CsCl-type CsBr (Pm-3m): theory against experiment

### Bulk modulus
| source | value | notes |
|---|---|---|
| expt. | 16 GPa | cubic, 293 K, polycrystal average from single-crystal data |
| PBE+D3 | 14.7 GPa | calculated |
| SevenNet-0 (machine-learned potential) | 12.26 GPa | calculated |
| vdW-DF2 | 15.4 GPa | calculated |
| DFT-HSE06 | 13.3 GPa | calculated |
| DFT (LDA) | 21.2 GPa | calculated |
| r²SCAN+D4 | 16.2 GPa | calculated |
| DFT-PBEsol | 15.87 GPa | calculated |
| WC | 17.19 GPa | calculated |
| vdW-DF3-opt2 | 17.5 GPa | calculated |
| HSEsol | 16.1 GPa | calculated |
| BEEF-vdW | 11 GPa | calculated |
| PBEsol, Reuss's bound at 300 K, on the crystal relaxed again in that | 12.4 GPa | calculated |
| AM05 | 12 GPa | calculated |
| PBE0 | 13.3 GPa | calculated |

### Electronic dielectric constant
| source | value | notes |
|---|---|---|
| expt. | 2.87 | - |
| RPBE | 2.65 | calculated |
| PBE0 | 2.8 | calculated |
| r²SCAN+D3 | 2.91 | calculated |
| r²SCAN+rVV10 with independent particles and HSE06's gap, on the r²SCAN+rVV10 structure | 3.06 | calculated |
| HSEsol | 2.98 | calculated |
| DFT-r2SCAN | 2.864 | calculated |
| DFT (LDA) | 3.38 | calculated |
| r²SCAN, on the r²SCAN+D4 structure | 2.89 | calculated |
| DFT-PBE | 2.926 | calculated |
| revPBE | 2.71 | calculated |
| DFT-HSE06 | 2.8 | calculated |
| PBE+D3(BJ) | 3.038 | calculated |
| r²SCANh | 2.82 | calculated |
| DFT-PBEsol | 3.19 | calculated |

### Band gap
| source | value | notes |
|---|---|---|
| expt. | 7.3 eV | CsCl type, mostly low-temperature values |
| expt. | 7.18 eV | - |
| expt. | 7.5 eV | mean value |
| r²SCAN+rVV10's gap plus its shift to 300 K, by r²SCAN's harmonic phonons, and in part a learned potential's expansion of a structure that it relaxed and DFT didn't, on the r²SCAN+rVV10 structure | 4.59 eV | calculated |
| PBEsol+D3(BJ) | 4.65 eV | calculated |
| GW (G0W0 from PBE) | 6.59 eV | calculated |
| GW (G0W0 from LDA) | 6.54 eV | calculated |
| DFT-PBEsol | 4.44 eV | calculated |
| optB86b-vdW | 4.52 eV | calculated |
| GLLB-SC, on the r²SCAN+rVV10 structure | 8.29 eV | calculated |
| SCAN+rVV10 | 5.25 eV | calculated |
| vdW-DF3-opt2 | 4.44 eV | calculated |
| GW (G0W0 from r²SCAN) | 6.96 eV | calculated |
| DFT-PBE | 4.26 eV | calculated |
| GW (G0W0 from HSE06) | 7.12 eV | calculated |
| DFT-HSE06 | 5.51 eV | calculated |
| DFT-r2SCAN | 5.17 eV | calculated |

### Cohesive energy
| source | value | notes |
|---|---|---|
| expt. | 139.7 kcal/mol, or 3.029 eV per atom | - |
| expt. | 591 kJ/mol, or 3.06 eV per atom | heats of formation |
| expt. | 3.05 eV per atom | from formation heats |
| DFT-r2SCAN | 3.03 eV/atom | calculated |
| DFT-PBE | 2.82 eV/atom | calculated |
| r²SCAN+rVV10 | 3.19 eV/atom | calculated |
| AFQMC on cohesion (with the RPA's size correction) | 3.14 eV/atom | calculated |

### Young's modulus
| source | value | notes |
|---|---|---|
| expt. | 22.7 GPa | polycrystal, 260 K, Hill average computed from single-crystal elastic constants |
| r²SCAN+D3 | 25.6 GPa | calculated |
| optB86b-vdW | 26.4 GPa | calculated |
| DFT-PBEsol | 23.78 GPa | calculated |
| DFT-PBE | 16.82 GPa | calculated |
| PET-OMAD-S (machine-learned potential) | 22.76 GPa | calculated |
| DFT-r2SCAN | 23.55 GPa | calculated |
| BLYP | 11.7 GPa | calculated |
| PET-MAD-S 1.6 (machine-learned potential) | 23.8 GPa | calculated |
| PBE0 | 19.1 GPa | calculated |
| DFT (LDA) | 30.72 GPa | calculated |
| PBE+D3(BJ) | 21.97 GPa | calculated |
| HSEsol | 24.2 GPa | calculated |
| DFT-HSE06 | 18.8 GPa | calculated |
| B3LYP | 14.6 GPa | calculated |

### Density
| source | value | notes |
|---|---|---|
| expt. | 4.44 g/cm³ | CsCl type, 293 K |
| expt. | 4.43 g/cm³ | initial density of shock specimen |
| HSEsol | 4.61 g/cm³ | calculated |
| vdW-DF3-opt2 | 4.61 g/cm³ | calculated |
| DFT-r2SCAN | 4.367 g/cm³ | calculated |
| DFT-HSE06 | 4.263 g/cm³ | calculated |
| rev-vdW-DF2 | 4.53 g/cm³ | calculated |
| r²SCAN0 | 4.41 g/cm³ | calculated |
| DFT-PBE | 4.171 g/cm³ | calculated |
| DFT-PBEsol | 4.614 g/cm³ | calculated |
| r²SCAN+rVV10 | 4.57 g/cm³ | calculated |

### Transverse speed of sound
| source | value | notes |
|---|---|---|
| expt. | 1.393 km/s | CsCl structure, polycrystal, derived from elastic constants and density, VRH average |
| expt. | 1.408 km/s | CsCl type, single crystal, 298 K, Hill average of single-crystal constants, ultrasonic pulse |
| expt. | 1.413 km/s | CsCl type, single crystal, 286 K, Hill average of single-crystal constants, ultrasonic pulse |
| DFT-PBEsol | 1.434 km/s | calculated |
| BEEF-vdW | 1.25 km/s | calculated |
| PBE+D3 | 1.41 km/s | calculated |
| revPBE | 1.02 km/s | calculated |
| DFT-r2SCAN | 1.471 km/s | calculated |
| DFT (LDA) | 1.57 km/s | calculated |
| WC | 1.506 km/s | calculated |
| optB88-vdW | 1.52 km/s | calculated |
| SCAN | 1.48 km/s | calculated |
| rev-vdW-DF2 | 1.5 km/s | calculated |
| DFT-PBE | 1.256 km/s | calculated |
| r²SCAN+D3 | 1.51 km/s | calculated |
| RPBE | 0.979 km/s | calculated |
| rVV10 | 1.53 km/s | calculated |

### Static dielectric constant
| source | value | notes |
|---|---|---|
| expt. | 6.51 | 298 K, at 1 MHz |
| expt. | 6.5 | - |
| expt. | 6.39 | low temperature |
| expt. | 6.38 | 4.2 K |
| DFT-r2SCAN | 7.15 | calculated |
| HSE06+D3 | 6.79 | calculated |
| HSEsol | 7.5 | calculated |
| DFT-HSE06 | 8.6 | calculated |
| r²SCAN+D4 | 6.9 | calculated |
| revPBE+D3 | 8.47 | calculated |
| DFT (LDA) | 7.08 | calculated |
| r²SCAN+rVV10 | 6.36 | calculated |
| PBE+D3 | 7.89 | calculated |
| DFT-PBEsol | 7.986 | calculated |
| revPBE | 14.7 | calculated |
| DFT-PBE | 9.48 | calculated |
| B3LYP | 9.92 | calculated |
| PBE0 | 8.46 | calculated |

### Longitudinal speed of sound
| source | value | notes |
|---|---|---|
| expt. | 2.478 km/s | CsCl type, single crystal, 298 K, Hill average of single-crystal constants, ultrasonic pulse |
| expt. | 2.464 km/s | CsCl structure, polycrystal, derived from elastic constants and density, VRH average |
| expt. | 2.491 km/s | CsCl type, single crystal, 286 K, Hill average of single-crystal constants, ultrasonic pulse |
| DFT-PBE | 2.244 km/s | calculated |
| r²SCAN+D4 | 2.57 km/s | calculated |
| RPBE | 1.89 km/s | calculated |
| MS2 | 2.46 km/s | calculated |
| PET-OMAD-S (machine-learned potential) | 2.434 km/s | calculated |
| DFT-PBEsol | 2.485 km/s | calculated |
| DFT (LDA) | 2.743 km/s | calculated |
| rVV10 | 2.69 km/s | calculated |
| vdW-DF2 | 2.55 km/s | calculated |
| AM05 | 2.21 km/s | calculated |
| r²SCAN+D3 | 2.61 km/s | calculated |
| WC | 2.585 km/s | calculated |
| BLYP | 2.05 km/s | calculated |
| LAK | 2.73 km/s | calculated |

### Heat capacity at 300 K
| source | value | notes |
|---|---|---|
| expt. | 52.9 J/(mol K) | heat capacity, 298.15 K, evaluated compilation |
| DFT-r2SCAN | 53.66 J/(K mol CsBr) | calculated |
| DFT-PBEsol | 54.46 J/(K mol CsBr) | calculated |
| DFT (LDA) | 52.8 J/(K mol CsBr) | calculated |
| PET-OMAD-S (machine-learned potential) | 54.7 J/(K mol CsBr) | calculated |